Calculated properties

[r²SCAN] La₂PdAu₄Ga₃ (P4̄m2): V/N = 20.9 Å³ per atom
[SCAN] CaLaAuCu (F-43m): V/N = 23.9 Å³ per atom
[rev-vdW-DF2] tin carbide (Imm2): V/N = 16.1 Å³ per atom
[GGA-PBEsol] Ba₂CdTeO₆ (Fm3̄m): V/N = 14.5 Å³ per atom
[r²SCAN] Pt₃Ag₇ (C2/m): V/N = 16.5 Å³ per atom
[LAK] In₄(P₂S₆)₃ (P2₁/c): V/N = 23.7 Å³ per atom; vs experiment: volume 22.39 Å³/atom (diffraction)
[GGA-PBEsol] Ga5Al3GeO14 (P1): V/N = 9.4 Å³ per atom
[OFR2] ZrZnCu₄ (F4̄3m): V/N = 13.4 Å³ per atom
[r²SCAN] HfPdSi (Pnma): V/N = 16.0 Å³ per atom; vs experiment: volume 16.05 Å³/atom (diffraction)
[r2SCAN+rVV10] ordered MgBr₀.₅I₁.₅ (Pm): V/N = 32.6 Å³ per atom
[r²SCAN] La12Ni6Zn (Im-3): V/N = 27.6 Å³ per atom
[r2SCAN+rVV10] Pd₃PtSe₈ (R3̄m): V/N = 22.1 Å³ per atom
[r²SCAN] Li₃Ga₂ (R3̄m): V/N = 14.9 Å³ per atom; vs experiment: volume 15.30 Å³/atom (diffraction)
[GGA-PBE] wurtzite-stannite copper cadmium germanium sulfide: V/N = 20.4 Å³ per atom; vs experiment: volume 19.85 Å³/atom (diffraction)
[r²SCAN] ZrMoGa3 (C2): V/N = 16.2 Å³ per atom
[r2SCAN+rVV10] ordered LaTe₀.₈S₀.₂ (I4/mmm): V/N = 32.1 Å³ per atom
[GGA-PBEsol] ordered Rb₀.₅Li₀.₅Br (Immm): V/N = 30.6 Å³ per atom; vs experiment: Rb0.5Li0.5Br (Cmcm): volume 31.56 Å³/atom (diffraction)
[rVV10] NiTa₂H₁₂ (P1̄): V/N = 6.5 Å³ per atom
[r2SCAN+rVV10] KGdCdTe₃ (Cmcm): V/N = 34.1 Å³ per atom
[r²SCAN] LaThSc2Sb4 (R-3m): V/N = 29.5 Å³ per atom
[r²SCAN] Pd4AuSe (C2/c): V/N = 16.7 Å³ per atom
[GGA-PBEsol] NaAg₂ScCl₆ (R3̄), uniaxially strained by -1% along [11̄00]: V/N = 23.2 Å³ per atom
[r²SCAN] Rb2LaReN4 (I-4): V/N = 21.5 Å³ per atom
[r²SCAN] ordered Sr₀.₅Ca₁.₅Au (C2/m): V/N = 32.0 Å³ per atom
[HISS] RhPt3 (Pm-3m), +1.2% biaxial strain in the (001) plane: V/N = 14.6 Å³ per atom
[r2SCAN+U] BaLaFeNbO₆ (I4̄): V/N = 13.4 Å³ per atom
[r²SCAN] copper chromium disulfide (P3m1): V/N = 16.4 Å³ per atom; vs experiment: CuCrS2 (R3m): volume 16.35 Å³/atom (300 K, diffraction)
[HSEsol] epsilon-iron, uniaxially strained by +2% along [11̄00]: V/N = 9.5 Å³ per atom; vs experiment: unstrained Fe (Im-3m): volume 11.64 Å³/atom (10 K, diffraction)
[HSE] IrZn₇ (Fm3̄m): V/N = 14.2 Å³ per atom
[r²SCAN] La₂Pd₃AuSn₄ (P4̄m2): V/N = 23.1 Å³ per atom
[r2SCAN+rVV10] YScSe₃ (R3c): V/N = 26.1 Å³ per atom
[GGA-PBEsol] In3N2 (P3m1): V/N = 17.8 Å³ per atom